1. monolayer WS2 on Cu3Au(111): r²SCAN+rVV10 rigid work of separation 0.817 J m⁻², out-of-plane spacing between the 2D layer and the electrode 2.437 Å, work function Φ of the contact 4.738 eV, sheet-induced vacuum level shift -0.234 eV
2. Sr2BiVO6 [Cmc21], electrons: HSE06 + SOC thermopower S with 1e+18 carriers/cm³ at 300 K -601 μV/K, thermopower S with 1e+19 carriers/cm³ at 300 K -403 μV/K, thermopower S with 1e+20 carriers/cm³ at 300 K -208 μV/K, thermopower S with 1e+21 carriers/cm³ at 300 K -39 μV/K
3. WO2F2 [Cmcm, no. 63], electrons: r²SCAN + SOC thermopower S with 1e+18 carriers/cm³ at 900 K -689 μV/K, thermopower S with 1e+19 carriers/cm³ at 900 K -491 μV/K, thermopower S with 1e+20 carriers/cm³ at 900 K -293 μV/K, thermopower S with 1e+21 carriers/cm³ at 900 K -113 μV/K
4. 2H-TaSe2 [P63/mmc]: r2SCAN largest atomic magnetic moment 0.41 μ_B, magnetization 0.00 T, energy by which FM order is favored over the best competing order -25.8 meV per magnetic atom
5. ScTi2Pt2In3 [Amm2, no. 38]: r2SCAN resistivity–mean free path product along the worst axis 41.0 ×10⁻¹⁶ Ω m²
6. FrCoBr3 [P63/mmc]: r²SCAN+U+rVV10 net spin moment 0.00 μB per atom
7. Ba6Rh5O15 [R32]: r2SCAN formation enthalpy -1.98 eV atom⁻¹
8. alpha-ZnP2 [P43212]: r2SCAN mean static relative permittivity εs 9.9, mean polar phonon frequency 33 meV, mean phonon energy 33 meV [measured: ZnP2 (P21/c): static permittivity 10.1 (along b)]
9. Mg3ZnO4 [P4/mmm, no. 123]: r2SCAN mean static relative permittivity εs 11.9, mean polar phonon frequency 82 meV, mean phonon energy 46 meV
10. YSi3 [I4/mmm]: r2SCAN superconducting energy gap 0.55 meV, spread in the pairing gap Δ 24 %, London penetration depth λL 60 nm, SC coherence length (ξ) 140 nm, γ (with electron-phonon mass enhancement) 5.3 mJ/(K² mol of formula units), electronic density of states N(EF) for both spin directions 0.35 per eV per atom
11. ZnGeN2(010) [Pna21] on InGaP2(112) [P-4m2] [zincblende (110)]: r²SCAN+rVV10 ideal work of separation 1.51 J m⁻², smallest cross-interface atomic separation 1.72 Å, interfacial dipole shift 0.12 eV
12. ZrPd3Zn2 [P-3m1, no. 164]: r2SCAN unscreened plasma frequency 4.10 eV, square root of the mean-square Fermi velocity 4.31 ×10⁵ m/s, ρλ 13.6 ×10⁻¹⁶ Ω m², ωp,min 3.11 eV, plasma frequency along the direction where it is highest 4.52 eV, ρλ along the most favorable axis 11.5 ×10⁻¹⁶ Ω m²
13. In2Ti2O7 [C2/m, no. 12], (001) biaxial strain, ε = -3%: HSE06 cell volume per atom 13.3 A^3/atom
14. La4Si2O7S3 [I41/amd, no. 141], substitutional magnesium impurity at the lanthanum site, 16h site at (0, 0.01, 0.34): HSE06 ε(+1/-1) − Ev 1.02 eV, Ec − ε(+1/-1) 2.72 eV
15. TlBa3US6 [R-3c]: r²SCAN+rVV10 S-site Vzz -1.05 ×10²¹ V/m², EFG asymmetry parameter η at the S site 0.80, absolute value of the nuclear quadrupole coupling constant of sulfur 1.76 MHz, position of the highest-frequency peak in the sulfur NQR spectrum 0.970 MHz
16. CsTmS2 [R-3m, no. 166], (0001) biaxial strain, ε = -1%: PBEsol cell volume per atom 27.2 A^3/atom
17. HgCdTe2(100) [P-4m2] [zincblende (110)]/Ba2CaWO6(112) [I4/m]: r²SCAN+rVV10 with HSE06 band edges VBM of the film relative to the substrate 2.77 eV, CBM of the film relative to the substrate -1.04 eV
18. Cu2CdSiTeSe3 [Cm, no. 8], silicon vacancy defect, growth conditions most conducive to defect formation: r²SCAN with HSE06 band edges formation energy at the VBM for charge state +1 2.44 eV, formation energy at the VBM for charge state -4 7.37 eV
19. Ti2CSe [R3m, no. 160]: r2SCAN average Ti Bader charge 1.59 e, average C Bader charge -2.04 e, average Se Bader charge -1.14 e
20. Ti3GeO8 [C222, no. 21]: r2SCAN centroid of the Ti-projected phonon DOS 316 cm-1, centroid of the Ge-projected phonon DOS 264 cm-1, centroid of the O-projected phonon DOS 456 cm-1
21. Hf2Pt2Se7Te [P3m1, no. 156]: rVV10 lowest optical-branch frequency at the BZ center (negative for an imaginary mode) 17.00 cm-1
22. In7Te10 [R32, no. 155]: r²SCAN and r²SCAN+rVV10 low-frequency dielectric constant 12.1
23. UTiBr6 [C2/m, no. 12]: r²SCAN+U+rVV10 energy above the convex hull 72 meV per atom, crystallographic density Dx 5.07 g/cc, ΔEf with SOC -1.525 eV atom⁻¹
24. Zn2Al3CrO8 [R-3m, no. 166]: r²SCAN+U shear modulus 104 GPa, Young's modulus (Y) 268 GPa, lateral contraction ratio ν 0.29, crystallographic density Dx 4.82 g/cc, bulk modulus of elasticity 208 GPa, universal anisotropy factor AU 0.58